First-principles data

[r²SCAN] Tl4SbBi3 (P-43m, No. 215), in the In4SbBi3 lattice (remark: without LO-TO splitting): highest zone-center phonon frequency = 144 cm⁻¹
[GGA-PBEsol] CuAuAg4 (C2/m, No. 12) (remark: without LO-TO splitting): highest zone-center phonon frequency = 193 cm⁻¹
[CHGNet 0.3.0 (machine-learned potential)] Y2ZnIn (Fm-3m, No. 225) (remark: without LO-TO splitting): highest zone-center phonon frequency = 97 cm⁻¹
[HSE] PbSb2O6 (C2/m, No. 12), in the PbV2O6 lattice (remark: without LO-TO splitting): highest zone-center phonon frequency = 851 cm⁻¹
[rVV10] ZrGe2S2Se4 (C2, No. 5) (remark: without LO-TO splitting): highest zone-center phonon frequency = 317 cm⁻¹
[PET-OMat-S (machine-learned potential)] InAl4P2As3 (Cm, No. 8) (remark: without LO-TO splitting): highest zone-center phonon frequency = 418 cm⁻¹
[PET-OMat-S (machine-learned potential)] MgPb5SSe5 (P2/m), +3% biaxial strain in the (001) plane (remark: without LO-TO splitting): highest zone-center phonon frequency = 189 cm⁻¹
[r²SCAN+rVV10] MgIn2Te4 (R-3m, No. 166) (remark: without LO-TO splitting): highest zone-center phonon frequency = 228 cm⁻¹
[r²SCAN+U] Mg6VO8 (Fm-3m, No. 225) (remark: without LO-TO splitting): highest zone-center phonon frequency = 659 cm⁻¹
[rev-vdW-DF2] 2H-WSe2, [11-20] axis strained uniaxially by +3% (remark: without LO-TO splitting): highest zone-center phonon frequency = 297 cm⁻¹ [observed: unstrained WSe2 (P63/mmc): highest zone-centre phonon 310 cm⁻¹ (resonant Raman scattering)]
[SevenNet-l3i5 (machine-learned potential)] BaLiCu2 (R3m, No. 160) (remark: without LO-TO splitting): highest zone-center phonon frequency = 364 cm⁻¹
[SevenNet-l3i5 (machine-learned potential)] ScCoH6 (R-3m) (remark: without LO-TO splitting): highest zone-center phonon frequency = 1991 cm⁻¹